Task: estimate the DFT (r2SCAN) result for full-Heusler GaTiRu2.
Answer: ρ 9.54 g/cm³, atomisation energy per atom 5.71 eV atom⁻¹ and electronic DOS g(E_F) 0.79 per eV per atom

Q: What does r2SCAN+U give for triclinic Fe3Li4O8 in P1, No. 1?
A: The computed energy band gap is 0.76 eV.

Q: What does DFT (r2SCAN) give for trigonal Cd2MgAs2 in P-3m1, No. 164?
A: The effective hole mass m_h* along the direction of largest mass is 0.71 m_0, the hole density-of-states effective mass is 1.56 m_0, the splitting between the top two valence bands at the VBM is 0.18 eV, the smallest energy separation to the next band among states near the valence band maximum is 0.00 eV, the electron–hole directional contrast is 1.7 and the max(⟨m_e*⟩, ⟨m_h*⟩) is 0.55 m_0.

Q: What does DFT (r2SCAN) give for tetragonal Rh2KGe2 in I4/mmm, No. 139?
A: The heat of formation is -0.50 eV atom⁻¹.

Q: What does r2SCAN+rVV10 give for Ba3PdO in R-3c?
A: The magnetization M is 0.00 Bohr magnetons per atom.

Task: estimate the r2SCAN+rVV10 result for cubic perovskite cesium cadmium chloride.
Answer: ρ 4.11 g/cm³, energy relative to competing phases -13 meV atom⁻¹ and atomisation energy per atom 3.07 eV atom⁻¹
As measured, CsCdCl3 (P63/mmc) has a density of 3.96 g/cm³ (single crystal, measured density).

Task: estimate the GW (G₀W₀@PBE) result for wurtzite gallium nitride.
Answer: computed smallest valence-to-conduction band gap at the same k-point 3.120 eV
Experimentally, it has a band gap of 3.4 eV (wurtzite, at Γ).

Task: estimate the hybrid DFT (HSE06) result for tetragonal Na7O2Cl3 in I4/mmm, No. 139.
Answer: computed energy band gap 2.68 eV

Task: estimate the r2SCAN+rVV10 result for RbAu5 in P6/mmm.
Answer: heat of formation -0.18 eV atom⁻¹

Q: What does DFT (PBEsol) give for GaTi2C MAX phase in P6_3/mmc, No. 194 (remark: doubtful)?
A: The phonon contribution to the basal-plane electrical resistivity at 300 K is 9.983 μΩ·cm, the phonon resistivity ρ_ph parallel to c at T = 300 K is 43.89 μΩ·cm, the dimensionless electron–phonon coupling λ_el-ph is 0.173 and the electron MFP at 300 K is 12.76 nm.

Q: What does r2SCAN+rVV10 give for triclinic CrIBr2 in P1, No. 1?
A: The ρ is 4.79 g/cm³ and the atomisation energy per atom is 2.96 eV atom⁻¹.

Q: What does PET-OMAD-S (machine-learned potential) give for CdZnSe2 in P-4m2?
A: The heat of formation is -0.61 eV atom⁻¹.

Q: What does DFT (r2SCAN) give for hexagonal IrRe3Y2 in P6_3/mmc, No. 194?
A: The atomic volume is 18.3 Å3/atom.

Q: What does DFT (r2SCAN) give for tetragonal AlPt2Li in P4/mmm, No. 123?
A: The atomic volume is 13.4 Å3/atom.

Q: What does DFT (r2SCAN) give for rhombohedral HfPbBa2O6 in R-3, No. 148?
A: The highest zone-centre vibrational wavenumber excluding the longitudinal-optical (LO) shift is 745 1/cm, the position of the strongest Raman peak between 700 and 1400 cm⁻¹ is 745 1/cm, the differential Raman cross-section per unit volume of the most intense peak between 700 and 1400 cm⁻¹ is 927.0 10⁻⁹ per cm and steradian, the total Raman dS/dΩ (non-LO modes, 700–1400 cm⁻¹) is 927.0 10⁻⁹ per cm and steradian and the integrated intensity of the strongest Raman peak between 700 and 1400 cm⁻¹ relative to the whole spectrum is 74 %.

Q: What does DFT (PBEsol) give for wurtzite BP in P63mc (remark: without LO-TO splitting)?
A: The top zone-centre optical mode is 808 1/cm.
When BP (zinc blende, F-43m) is measured, the highest zone-centre phonon is 794 cm⁻¹ (300 K, Raman scattering).

Q: What does HSEsol give for orthorhombic Y2GeCl2 in Pmmn, No. 59?
A: The magnetization M is 0.00 Bohr magnetons per atom.

Task: estimate the hybrid DFT (HSE06) result for hexagonal LuCsSe2 in P-6m2, No. 187.
Answer: computed min. direct gap 2.92 eV

Task: estimate the r2SCAN+U result for hexagonal CrB3O6 in P6_3/mmc, No. 194.
Answer: maximum on-site magnetic moment 2.41 Bohr magnetons, magnetization 0.00 T and energetic preference for ferromagnetism over the lowest-lying alternative ordering -87 meV per magnetic atom

Task: estimate the DFT (r2SCAN) result for monoclinic ReLu2O5 in C2/m, No. 12.
Answer: heat of formation -3.04 eV atom⁻¹

Task: estimate the r2SCAN+D3(BJ) result for an atomically thin sheet of orthorhombic SnTiZr2N4Cl4 in Fmm2, No. 42 (3 layers).
Answer: cleavage energy 0.25 J/m2

Q: What does DFT (PBE) give for tetragonal AuPtCr2 in P4/mmm, No. 123?
A: The maximum on-site magnetic moment is 2.96 Bohr magnetons, the magnetization is 0.00 T, the unsigned degree of spin polarisation at E_F is 0.0 % and the energetic preference for ferromagnetism over the lowest-lying alternative ordering is -486 meV per magnetic atom.

Task: estimate the DFT (r2SCAN) result for tetragonal AgPd2Mg in I4/mmm, No. 139.
Answer: ρ 9.06 g/cm³, atomisation energy per atom 3.64 eV atom⁻¹ and electronic DOS g(E_F) 0.28 per eV per atom

Q: What does DFT (r2SCAN) give for tetragonal AlReMo2B2 in I-4m2, No. 119?
A: The computed energy band gap is 0.00 eV.